We ran r2SCAN+U on SrLaMnO4 in I4mm and found that its volume-normalised absorption cross-section of a small spherical particle in water over 400–700 nm is 7.1 μm²/μm³ and its volume-normalised absorption cross-section of a small spherical particle in water over 700–1350 nm is 7.1 μm²/μm³.
We ran rVV10 on a 2D sheet of Te₂As₂Se in R-3m (2 ML) and found that its cleaving energy is 0.5 J m⁻².
We ran r2SCAN+rVV10 on Er₂TbTl₃Te₆ in C2/m and found that its shortest Er–Te bond length is 3.06 Å, its shortest Tb–Te bond length is 3.09 Å and its shortest Tl–Te bond length is 3.41 Å.
When V₃Se₄ in C2/m (T = 300 K) is calculated with DFT-r2SCAN, the κL along a is 6.5 W/mK, the lattice thermal conductivity along the b axis is 8.5 W/mK and the κL along c is 6.5 W/mK.
When MgCd₃Se₄ in I-42m is calculated with DFT-r2SCAN, the atomic volume is 28 Å³ per atom.
When Sn₇HgSr₈O₂₄ in P-1 (nonmagnetic calculation) is calculated with r2SCANh, the computed band gap is 0.5 eV.
When MnLi₂SiO₄ in Pmn2₁ is calculated with r2SCAN+U, the atomic volume is 10 Å³ per atom. When it is measured, the volume is 10.52 Å³/atom (295 K, diffraction).
We ran r2SCAN with HSE06 band edges on Si on C's site in CaC2 in I4/mmm (in the growth that favours it most) (remark: further charges may be stable) and found that its defect formation energy at the valence band maximum (q = +4) is -5.69 eV and its defect formation energy at the valence band maximum (q = +2) is -2.06 eV.
We ran DFT-HSE06 on W incorporated on the Mo sublattice in Mo₂O₁₁P₂ in Pnma (Wyckoff 4c, x = -0.0, y = 0.25, z = 0.22) and found that its (2+/0) charge transition level above the VBM is 0.75 eV and its (2+/0) charge transition level below the CBM is 3.47 eV.
When a Mg-on-Pt antisite defect in PtMgSr₃O₆ in R-3c (at the allowed chemical potentials that minimize its formation energy) is calculated with r2SCAN with HSE06 band edges (remark: further charges may be stable), the defect formation energy at the valence band maximum (q = 0) is 2.91 eV, the defect formation energy at the valence band maximum (q = -1) is 3.21 eV and the defect formation energy at the valence band maximum (q = -2) is 4.34 eV.
We ran DFT-r2SCAN on Bi₂YO₄F in P4/mmm and found that its computed Eg^dir is 1.90 eV and its computed SOC-corrected band gap is 1.58 eV.
When a-Ta₂O₅–HfO₂–ZrO₂ (37 mol% Ta₂O₅, 34.2 mol% HfO₂, 28.8 mol% ZrO₂) is calculated with r2SCAN+rVV10 (remark: a learned potential made the glass; this method failed its lab check; its conductivities tend to be low), the Allen-Feldman thermal conductivity at room temperature is 0.758 W/mK and the thermal diffusivity at room temperature is 0.323 mm²/s.